Crystal; Symmetry; Case; lab value; Method; Remark; Result
triclinic BiNbO4; -; Cu-for-Bi substitution (7-fold site), substitution level 1/4; undoped BiNbO4 (P-1): band gap 3.36 eV (powder, diffuse reflectance); PBEsol; doubtful; theoretical widest gap near the Fermi level 1.769 eV
ordered Hf0.5Zr0.5O2; Pc, monoclinic; defect pair of an Al-for-Hf substitution and a La-for-Hf substitution, alloy in an ordered configuration; -; r²SCAN; "the host may rearrange around Al_Hf–La_Hf(+2); the host may rearrange around Al_Hf(+1); the host may rearrange around La_Hf(+1)"; binding energy (positive if they attract) (Al_Hf(+1) + La_Hf(+1) → Al_Hf–La_Hf(+2)) 0.87 eV
La3Ta2N5Se2; I4/mmm, tetragonal; conduction electrons; -; HSE06 + spin-orbit coupling; -; "Seebeck coefficient at 600 K (doping 1e+18 per cm³) -451 μV/K; Seebeck coefficient at 600 K (doping 1e+19 per cm³) -254 μV/K; Seebeck coefficient at 600 K (doping 1e+20 per cm³) -71 μV/K"
Y4Te3Se; Cmmm; -; -; r2SCAN+rVV10; -; "states at the Fermi level per eV per atom of its element (Y 4d) 0.71; states at the Fermi level per eV per atom of its element (Te 5s) 0.006; states at the Fermi level per eV per atom of its element (Te 5p) 0.064; states at the Fermi level per eV per atom of its element (Se 4p) 0.033"